{"compound": "HgZnSe2", "space_group": "P1, triclinic", "method": "MS2", "calculated widest DOS gap near the Fermi level E_F [eV]": 0.206, "calculated E_LUMO − E_HOMO [eV]": 0.206}
{"compound": "Cu3AsS4", "space_group": "Pmn21, orthorhombic", "system": "Mo at the As position, 1 in 4", "method": "HSE06", "calculated widest DOS gap near the Fermi level E_F [eV]": 0.903, "observed": "undoped Cu3AsS4 (Pmn21): band gap = 1.24 eV"}
{"compound": "ScAgPtO4", "space_group": "Imma, orthorhombic", "system": "neutral Ag monovacancy, 28-atom cell", "method": "PBEsol", "calculated widest DOS gap near the Fermi level E_F [eV]": 0.987, "calculated E_LUMO − E_HOMO [eV]": 0.000}
{"compound": "La2TaNbO8", "space_group": "C2", "method": "HSE06", "calculated widest DOS gap near the Fermi level E_F [eV]": 5.423, "calculated E_LUMO − E_HOMO [eV]": 5.423}
{"compound": "Mo3S2Se4", "system": "sheet", "method": "r2SCAN+rVV10", "calculated widest DOS gap near the Fermi level E_F [eV]": 1.648, "calculated E_LUMO − E_HOMO [eV]": 1.648}
{"compound": "PbSn4S5", "space_group": "I4", "system": "neutral S-on-Sn antisite, 30-atom cell", "method": "optB88-vdW", "remark": "doubtful: the cells may differ in a second way, such as a distortion that only some of them made, so their differences needn't come from the stated change", "calculated widest DOS gap near the Fermi level E_F [eV]": 0.255, "calculated E_LUMO − E_HOMO [eV]": 0.255}
{"compound": "InAlSe3", "space_group": "Cc, monoclinic", "system": "Zn at the In position, 1 in 6", "method": "N12", "calculated widest DOS gap near the Fermi level E_F [eV]": 1.111, "calculated E_LUMO − E_HOMO [eV]": 0.000}
{"compound": "hexagonal YGaO3", "space_group": "P63cm", "system": "Ba substituting for Y (site 1 of 2), 1 in 6", "method": "r2SCAN", "calculated widest DOS gap near the Fermi level E_F [eV]": 2.972, "calculated E_LUMO − E_HOMO [eV]": 0.000}
{"compound": "CaIn2As2O7", "space_group": "R32", "method": "HSE06", "calculated widest DOS gap near the Fermi level E_F [eV]": 4.202, "calculated E_LUMO − E_HOMO [eV]": 4.202}
{"compound": "K2ScTlBr6", "space_group": "R3, rhombohedral", "system": "neutral Br monovacancy (site 2 of 2), 30-atom cell", "method": "HSE06", "remark": "doubtful: the cells may differ in a second way, such as a distortion that only some of them made, so their differences needn't come from the stated change", "calculated widest DOS gap near the Fermi level E_F [eV]": 3.750}
{"compound": "α-Mg2C3", "method": "PBEsol+SOC", "calculated widest DOS gap near the Fermi level E_F [eV]": 1.600, "calculated E_LUMO − E_HOMO [eV]": 1.600}
{"compound": "Ga6PAs5", "space_group": "P31m, trigonal", "system": "neutral Ga monovacancy (site 3 of 3), 36-atom cell", "method": "LDA", "calculated widest DOS gap near the Fermi level E_F [eV]": 0.374, "calculated E_LUMO − E_HOMO [eV]": 0.000}
{"compound": "KBrF4", "space_group": "I4/mcm, tetragonal", "system": "Se at the F position, 1 in 16", "method": "GW (G₀W₀@r2SCAN)", "calculated widest DOS gap near the Fermi level E_F [eV]": 3.680, "calculated E_LUMO − E_HOMO [eV]": 3.680}
{"compound": "BaSn2F5I", "space_group": "Pmma", "system": "O substituting for F (site 3 of 3), 1 in 20", "method": "r2SCAN", "calculated widest DOS gap near the Fermi level E_F [eV]": 2.565, "calculated E_LUMO − E_HOMO [eV]": 0.286}
{"compound": "Cd6SSe5", "space_group": "P31m", "method": "PBEsol", "calculated widest DOS gap near the Fermi level E_F [eV]": 0.609, "calculated E_LUMO − E_HOMO [eV]": 0.609}
{"compound": "AlPSiS", "system": "neutral Si on the Al site in a sheet, 48-atom cell", "method": "HSE06", "calculated widest DOS gap near the Fermi level E_F [eV]": 2.189, "largest atomic spin magnetic moment [Bohr magnetons]": 0.034}
{"compound": "SnSi3", "space_group": "P-4m2, tetragonal", "method": "HSE06@PBE", "calculated widest DOS gap near the Fermi level E_F [eV]": 0.719, "calculated E_LUMO − E_HOMO [eV]": 0.719}
{"compound": "cubic CaSiO3 perovskite", "space_group": "Pm-3m, cubic", "system": "Y at the Ca position, 25% Y", "method": "HSE06", "remark": "doubtful: the cell's symmetry or starting geometry may have kept it from a lower structure", "calculated widest DOS gap near the Fermi level E_F [eV]": 5.299}
{"compound": "Mg2ZnN2", "space_group": "C2/m, monoclinic", "method": "r2SCAN", "calculated widest DOS gap near the Fermi level E_F [eV]": 1.059, "calculated E_LUMO − E_HOMO [eV]": 1.059}
{"compound": "InGaZnO4", "space_group": "R3m, rhombohedral", "system": "Ca at the Ga position, 1 in 7", "method": "HSE06", "remark": "doubtful: the run may have ended in a false, metastable or unconverged electronic or spin state", "calculated widest DOS gap near the Fermi level E_F [eV]": 3.136, "calculated E_LUMO − E_HOMO [eV]": 0.000, "net magnetic moment of the simulation cell (spin only) [Bohr magnetons]": 0.000, "largest atomic spin magnetic moment [Bohr magnetons]": 0.001, "observed": "undoped InGaZnO4 (R-3m): band gap = 3.5 eV (single crystal)"}
{"compound": "sulphotsumoite (Bi3Te2S)", "system": "Al at the Bi position (next to 3 S), 1 in 18", "method": "HISS+SOC", "calculated widest DOS gap near the Fermi level E_F [eV]": 0.238, "calculated E_LUMO − E_HOMO [eV]": 0.238}
{"compound": "Bi3SbSeTe5", "space_group": "R3m, rhombohedral", "system": "I at the Se position, 1 in 4", "method": "r2SCAN+D3(BJ)", "calculated widest DOS gap near the Fermi level E_F [eV]": 0.500, "calculated E_LUMO − E_HOMO [eV]": 0.000}
{"compound": "CuAu-type CuInS2", "system": "Al at the In position, 1 in 8", "method": "GAM", "calculated widest DOS gap near the Fermi level E_F [eV]": 0.591, "calculated E_LUMO − E_HOMO [eV]": 0.591, "observed": "undoped CuInS2 (chalcopyrite, I-42d): band gap = 1.5 eV"}
{"compound": "Zn4S2SeTe", "space_group": "P3m1, trigonal", "system": "neutral Te monovacancy (site 1 of 2), 48-atom cell", "method": "LDA", "calculated widest DOS gap near the Fermi level E_F [eV]": 0.328, "calculated E_LUMO − E_HOMO [eV]": 0.328}